| Formula | Space group | System | experimental value | Method | Remark | Result |
|---|---|---|---|---|---|---|
| Ag2HgSiS4 | Pmn21 | - | - | r2SCAN + spin-orbit coupling | The undoped crystal's own electrons and holes change the coefficient by 10 μV/K or more up to 10¹⁸ per cm³ at 900 K, and the second set's often at heavier doping and lower temperature too. Those values hang on the gap, and on giving electrons and holes the same relaxation time. r2SCAN usually makes a gap too narrow. HSE06 gives these bands a gap of 1.65 eV | intrinsic S at T = 600 K (DOS scattering model) -791 μV/K; intrinsic S at T = 900 K (DOS scattering model) -532 μV/K |
| CaCoAlSi2 | I-4m2 | - | - | DFT (r2SCAN) | - | frequency of the lowest Γ-point optical mode (negative values denote imaginary frequencies) 147.8 cm⁻¹ |
| Cu2CdSnSe4 | Aem2 | - | - | DFT (LDA) | - | average DOS within approximately ±0.4 eV of the Fermi level 0.320 states/eV per atom |
| Sr<sub>2</sub>Ga<sub>2</sub>S<sub>5</sub> | No. 61 | - | - | r2SCAN + spin-orbit coupling | - | energy separation of the spin-split valence bands 0.00 meV; α (VB spin splitting) 0.00 eV Å; spin splitting of the conduction band 0.00 meV; spin-splitting coefficient α<sub>CB</sub> 0.00 eV Å |
| Tm6UO12 | R-3 | interstitial Tm, in the growth that favours it most | - | r2SCAN with HSE06 band edges | further charges may be stable | formation energy (E<sub>F</sub> = E<sub>g</sub>/2) 1.26 eV |
| CoGaAl | No. 131 | +2% uniaxial strain along [001] | - | DFT (r2SCAN) | - | mean strain normal to the load axis -0.470 % |
| LiGeSbTe<sub>3</sub> | No. 156 | - | - | r2SCAN+rVV10 shifted to the HSE06 gap | - | static index of refraction (electronic only) 5.00; ε<sub>∞</sub> 25.0; refractive index at 589 nm 6.71; birefringence Δn at long wavelengths 0.452; optical birefringence at 589 nm 2.034; E<sub>onset</sub> (direct absorption, α = 1/μm) 1.19 eV |
| Sb<sub>2</sub>PBi | No. 122 | - | - | DFT (LDA) | doubtful | average DOS within approximately ±0.2 eV of the Fermi level 0.593 states/eV per atom |
| C15H14ClN | Cc | - | - | r2SCAN+rVV10 shifted to the HSE06 gap | - | real part of the refractive index at 589 nm with the electric field 3° off the a axis 1.60; refractive index at 589 nm for light polarized nearly perpendicular to the ab plane 1.90; index of refraction for b-polarized light (589 nm) 2.24 |
| ZrHgS<sub>2</sub> | No. 166 | (11-20) surface plane, 3.6 Å film | - | BLYP | - | E<sub>vac</sub> − E<sub>CBM</sub> 4.09 eV |
| HoIr2 | Fd-3m | - | volume 17.60 Å³/atom (diffraction) | PBE+D3 | - | volume per atom 17.5 Å³ per atom |
| PdCu<sub>6</sub>Au | No. 123 | - | - | DFT (r2SCAN) | - | reflectivity (450 nm) 57 %; reflectivity (550 nm) 65 %; reflectivity (633 nm) 71 %; reflectivity (650 nm) 72 % |
| Ca2TaN3 | Cmc21 | - | - | DFT (r2SCAN) | - | hole effective mass along c 0.62 m_e; hole mass along the b-axis 1.3 m_e; a-axis hole effective mass 7.9 m_e |
| a-Si<sub>45</sub>C<sub>16</sub>N<sub>39</sub> (2.666 g/cm3) | - | - | - | r2SCAN+rVV10 | a learned potential made the glass | ε<sub>∞</sub> 5.19; static dielectric constant ε<sub>0</sub> 10.6 |
| scheelite CaWO<sub>4</sub> | - | +0.75% shear strain between [001] and [110] | unstrained CaWO4 (I41/a): static permittivity 10 (ceramic, microwave frequency) | DFT-PBEsol | - | static dielectric constant 11.5 |
| Fe<sub>3</sub>Ge<sub>2</sub>O<sub>8</sub> | No. 58 | - | - | r2SCAN+U | - | total magnetic moment per atom 0.00 Bohr magnetons per atom |